1. B2 cobalt monoaluminide, +0.75% uniaxial strain along [110]: EAM (force field) volume per atom 11.0 Å³/atom
2. ordered Rb$_{0.5}$Na$_{0.5}$Au (#140): HSE06 hybrid DFT calculated minimum vertical gap between the valence and conduction bands 1.04 eV
3. Ba3Sr2Ge3 (Ima2): r2SCAN meta-GGA magnetic moment 0.00 μB/atom
4. NaCaIn$_{2}$Se$_{4}$ (#119): r2SCAN+rVV10 width of the transparency window above the lowest plasmon 0.38 eV, width of the hyperbolic energy window 0.28 eV, chroma 7, color coordinate L* 59, redness (a*) -2, b* -7
5. hexagonal NiSe (P63/mmc): r2SCAN meta-GGA volume per atom 15.2 Å³/atom; vs experiment: volume = 15.51 Å³/atom (diffraction)
6. Al2ScInN4 (P2/m), +0.8% uniaxial strain along [001]: WC calculated electronic band gap 1.82 eV
7. wurtzite cadmium monosulfide (#186): DFT (PBEsol) calculated E$_{g}$ (direct) 1.086 eV; vs experiment: band gap = 2.5 eV (298 K)
8. MgRh$_{6}$As$_{4}$ (#187): the RPA on formation and cohesion (on PBEsol's orbitals) cohesive energy in the random-phase approximation 4.66 eV per atom
9. PbS (lead monosulfide) (#11): DFT (PBE) magnetic moment 0.00 μB/atom
10. Ag4I3Br (Pm-3m): r2SCAN+rVV10 density 6.89 g/cm³, energy above the convex hull of competing phases 16 meV atom⁻¹, cohesive energy (E$_{coh}$) 2.61 eV per atom
11. TaCu$_{2}$Ga (#225): DFT-LDA softest optical mode frequency at q = 0 (negative if unstable) 155.5 cm⁻¹
12. Lu$_{2}$Mo$_{2}$O$_{7}$ (#88): r2SCAN+U magnetic moment 0.36 μB/atom
13. elpasolite Rb$_{2}$NaGaF$_{6}$: HSE06 hybrid DFT calculated minimum vertical gap between the valence and conduction bands 8.67 eV
14. InF$_{3}$ (indium trifluoride) (#74): r2SCAN meta-GGA high-frequency dielectric constant 2.12, lowest zone-center optical phonon frequency -43 cm⁻¹, max. Gamma-point phonon frequency (incl. LO/TO splitting) 618 cm⁻¹
15. SrSmIr (#63): r2SCAN meta-GGA (remark: 4f levels left out) calculated electronic band gap 0.00 eV
16. Hg2Ta3S6 (Amm2): r2SCAN+rVV10 width of the transparency window above the lowest plasmon 0.00 eV, width of the hyperbolic energy window 0.48 eV, chroma 11, color coordinate L* 53, redness (a*) -5, b* -10
17. AlBN$_{2}$ (#156), -2.25% uniaxial strain along [1-100]: PBE+D4 (remark: doubtful) CBM effective mass 0.47 m0
18. Rb$_{3}$As (trirubidium arsenide) (#194): r2SCAN meta-GGA calculated electronic band gap 0.17 eV
19. GeNF (#166): r2SCAN+D4 magnetic moment 0.00 μB/atom
20. HfN (hafnium(III) nitride) (#194): r2SCAN meta-GGA volume per atom 11.8 Å³/atom; vs experiment: HfN (Fm-3m): volume = 11.53 Å³/atom (diffraction)
21. HfZrN2 (R3m): DFT (PBEsol) softest optical mode frequency at q = 0 (negative if unstable) 113.3 cm⁻¹
22. Tl$_{3}$NbO$_{4}$ (#217): r2SCAN meta-GGA volume per atom 20.1 Å³/atom
23. BaSrCuO$_{2}$Te (#123), 2 + 2 superlattice: DFT (PBE) density 5.741 g/cm³, mean NN distance 2.515 Å, a-axis lattice constant 4.091 Å, lattice parameter c 15.49 Å, mean nearest-neighbour (NN) distance of barium for a coordination number of 4 2.760 Å, mean nearest-neighbour (NN) distance of strontium for a coordination number of 4 2.579 Å
24. WSe2, doped with 10^20.7 cm⁻³ Nb, grown at 900 °C with anion share 0.65: VASP (PBEsol) log₁₀ of the free-hole density n$_{h}$ in cm⁻³ 20.70, log₁₀ solid solubility (cm⁻³) 21.12, solute supersaturation Δμ -0.271 eV
25. TiNb2C3 (P-3m1): PET-MAD-S 1.6 (machine-learned potential) volume per atom 10.9 Å³/atom
26. Ca$_{5}$Ni$_{2}$B$_{4}$N$_{6}$ (#5), no spin: DFT (PBE) volume per atom 13.4 Å³/atom
27. Ge(111)–CH$_{3}$ (ε = +0.5%): our DFT code (r2SCAN) ionization energy 3.55 eV
28. AlB2-type niobium diboride (#191), +1% uniaxial strain along [0001]: r2SCAN meta-GGA resistivity ρ at 300 K 10.2 μΩ·cm; vs experiment: unstrained NbB2 (P6/mmm): resistivity = 32 μΩ cm (300 K)
29. ordered WGe$_{0.5}$Si$_{1.5}$ (#6): DFT (PBEsol) N(E) within ~0.4 eV of E$_{F}$ 0.156 states/eV per atom
30. TiSiC2 (R3m), +0.75% biaxial strain in the (0001) plane: DFT (PBEsol) C33 361.4 GPa, C44 29.78 GPa, elastic strain energy 1.549 meV atom⁻¹, mean in-plane stress σ$_{∥}$ (positive = tensile) 2.964 GPa, Poisson's ratio (Voigt–Reuss–Hill average) 0.333, aggregate compressional wave velocity V$_{P}$ 8.774 km/s
31. Li$_{5}$Zn$_{2}$P$_{3}$ (#44): LAK density 2.88 g/cm³, energy above the convex hull of competing phases 25 meV atom⁻¹
32. 3C-SiC (F-43m), +0.5% biaxial strain in the (001) plane: DFT (PBE) volume per atom 10.6 Å³/atom; vs experiment: unstrained SiC (F-43m): volume = 10.35 Å³/atom (diffraction)